First-principles data

NbO₄Sb (space group Cmc2₁, orthorhombic)
functional: r2SCAN
unit-cell parameter a: 3.929 Å
length of lattice vector b: 14.70 Å
lattice parameter c: 5.775 Å
theoretical density: 5.551 g/cm^3
average nearest-neighbour interatomic distance: 1.949 Å
lab value: NbO4Sb (stibiocolumbite, Pna21): density = 5.68 g/cm³ (calculated from unit cell, X-ray)

ordered ZnSnP₀.₅Sb₁.₅ (space group C2, monoclinic), substitutional In impurity at the Zn site (In(Zn)), 1 out of 8
functional: r2SCAN
unit-cell parameter a: 13.78 Å
length of lattice vector b: 6.215 Å
lattice parameter c: 6.198 Å
doped-site bond distance d_avg, averaged over the 4 nearest neighbours: 2.765 Å
relative change in volume per atom: 2.439 %

AlBiTeZn (space group Cm, monoclinic)
functional: r2SCAN
unit-cell parameter a: 7.656 Å
length of lattice vector b: 4.420 Å
lattice parameter c: 7.636 Å
theoretical density: 5.849 g/cm^3
average nearest-neighbour interatomic distance: 2.685 Å
average distance from Zn to its 4 nearest neighbors: 2.703 Å

Ni₂NpSi₂ (space group I4/mmm, tetragonal)
functional: PBEsol
unit-cell parameter a: 3.869 Å
lattice parameter c: 9.613 Å
lab value: a = 3.935, c = 9.466 Å (ThCr2Si2 type)

Cd5SSe3Te (space group R3m), +1.2% uniaxial strain along [11-20]
functional: r2SCAN
unit-cell parameter a: 4.353 Å
lattice parameter c: 53.31 Å
theoretical density: 5.411 g/cm^3
average nearest-neighbour interatomic distance: 2.642 Å
shortest S nearest-neighbour distance: 2.538 Å
longest S bond length in the first coordination shell: 2.622 Å

BiIn₂SbTe₆ (space group Cm, monoclinic)
functional: r²SCAN+D3(BJ)
unit-cell parameter a: 20.76 Å
length of lattice vector b: 4.292 Å
lattice parameter c: 7.406 Å
theoretical density: 6.728 g/cm^3
average nearest-neighbour interatomic distance: 2.966 Å
β angle of the conventional unit cell: 97.27 deg

Al₃CuFe₂ (space group P4/mmm, tetragonal), [110] axis strained uniaxially by -1.5%
functional: PBEsol
unit-cell parameter a: 2.875 Å
lattice parameter c: 8.560 Å
theoretical density: 6.012 g/cm^3
average nearest-neighbour interatomic distance: 2.438 Å
shortest Al nearest-neighbour distance: 2.401 Å
longest Al bond length in the first coordination shell: 3.107 Å

F₂Mn₂OSe₂Sr₂ (space group I4/mmm, tetragonal), at 12 GPa
functional: r2SCAN
unit-cell parameter a: 4.096 Å
theoretical density: 5.816 g/cm^3
average nearest-neighbour interatomic distance: 2.358 Å
⟨dNN⟩ (Mn site, 2-fold coordination): 2.048 Å

Pb3SnTe4 (space group C2/m), -1% biaxial strain in the (001) plane
functional: r2SCAN
unit-cell parameter a: 15.08 Å
length of lattice vector b: 4.546 Å
lattice parameter c: 8.022 Å
theoretical density: 7.682 g/cm^3
average nearest-neighbour interatomic distance: 3.207 Å
shortest Te nearest-neighbour distance: 3.181 Å

Nb5Si3 (space group P63/mcm), Ni substituting for Si, 1 in 12
functional: r2SCAN
unit-cell parameter a: 7.545 Å
lattice parameter c: 5.239 Å
doped-site bond distance d_avg, averaged over the 11 nearest neighbours: 2.725 Å
relative change in volume per atom: -0.253 %

R-phase bismuth ferrite
functional: vdW-DF3-opt2
unit-cell parameter a: 5.578 Å
lattice parameter c: 13.720 Å
lab value: a = 5.58, c = 13.9 Å (rhombohedrally distorted perovskite R3c)

BaFe₄O₇ (space group P6₃/m, hexagonal)
functional: HSE06
remark: not the ground state
unit-cell parameter a: 5.190 Å
lattice parameter c: 13.83 Å
theoretical density: 4.865 g/cm^3
average nearest-neighbour interatomic distance: 1.981 Å
shortest Fe nearest-neighbour distance: 1.870 Å
longest Fe bond length in the first coordination shell: 2.069 Å
lab value: a = 5.16, c = 13.811 Å (diffraction)

CuGe₄Se₃Te₂ (space group I4mm, tetragonal), at 3 GPa
functional: r2SCAN
unit-cell parameter a: 3.945 Å
lattice parameter c: 28.21 Å
theoretical density: 6.399 g/cm^3
average nearest-neighbour interatomic distance: 2.590 Å
shortest Cu nearest-neighbour distance: 2.615 Å
longest Cu bond length in the first coordination shell: 2.790 Å

AuPt₂Zn₃ (space group P4/mmm, tetragonal), at 4.5 GPa
functional: r2SCAN
unit-cell parameter a: 2.836 Å
lattice parameter c: 10.68 Å
theoretical density: 15.14 g/cm^3
average nearest-neighbour interatomic distance: 2.654 Å
shortest Au nearest-neighbour distance: 2.770 Å
longest Au bond length in the first coordination shell: 2.836 Å

zincblende aluminum nitride, [111] axis strained uniaxially by +1.5%
functional: r2SCAN
unit-cell parameter a: 4.383 Å
theoretical density: 3.233 g/cm^3
average nearest-neighbour interatomic distance: 1.894 Å
shortest Al nearest-neighbour distance: 1.894 Å
longest Al bond length in the first coordination shell: 1.909 Å
avg. transverse strain εT: -0.200 %
lab value: unstrained AlN (2H, P63mc): density = 3.26 g/cm³; unstrained AlN (zincblende, F-43m): a = 4.38 Å (298 K)

GaIn₆P₇ (space group R3, rhombohedral)
functional: r2SCAN
unit-cell parameter a: 10.92 Å
lattice parameter c: 20.23 Å

Cu₃K₃S₇Th₂ (space group Cmcm, orthorhombic)
functional: BEEF-vdW
unit-cell parameter a: 4.096 Å
length of lattice vector b: 14.419 Å
lattice parameter c: 24.859 Å

SrPbSn2O6 (space group R3), -0.8% uniaxial strain along [0001]
functional: r2SCAN
unit-cell parameter a: 5.586 Å
lattice parameter c: 16.73 Å
theoretical density: 6.923 g/cm^3
average nearest-neighbour interatomic distance: 2.135 Å
shortest Pb nearest-neighbour distance: 2.364 Å
longest Pb bond length in the first coordination shell: 2.364 Å

HKRb₂Te (space group P4/mmm, tetragonal)
functional: HSE06
unit-cell parameter a: 5.589 Å
lattice parameter c: 5.463 Å

Ca₂S₃Y (space group P3̄m1, trigonal), [0001] axis strained uniaxially by -3%
functional: r2SCAN
unit-cell parameter a: 3.995 Å
lattice parameter c: 9.518 Å
theoretical density: 3.348 g/cm^3
average nearest-neighbour interatomic distance: 2.790 Å
shortest S nearest-neighbour distance: 2.779 Å
longest S bond length in the first coordination shell: 2.819 Å

RuIrNi2Al4 (space group R-3m), Pt substituting for Ir, 1 in 4
functional: r2SCAN
unit-cell parameter a: 4.153 Å
lattice parameter c: 20.39 Å
doped-site bond distance d_avg, averaged over the 8 nearest neighbours: 2.572 Å
relative change in volume per atom: 0.457 %

GeSi₅Sn₆ (space group Pm, monoclinic), substitutional Ga impurity at the Si site (Ga(Si)) (site 3 of 5), 1 out of 10
functional: r2SCAN
unit-cell parameter a: 7.401 Å
length of lattice vector b: 4.240 Å
lattice parameter c: 10.50 Å
doped-site bond distance d_avg, averaged over the 4 nearest neighbours: 2.519 Å
relative change in volume per atom: 0.344 %

AgCo₂Cu₂In (space group P3m1, trigonal)
functional: PBEsol
unit-cell parameter a: 4.200 Å
lattice parameter c: 5.222 Å
theoretical density: 9.737 g/cm^3
average nearest-neighbour interatomic distance: 2.544 Å

HoPt₂ (space group Fd3̄m, cubic)
functional: r²SCAN0
unit-cell parameter a: 7.572 Å
lab value: a = 7.586 Å (diffraction)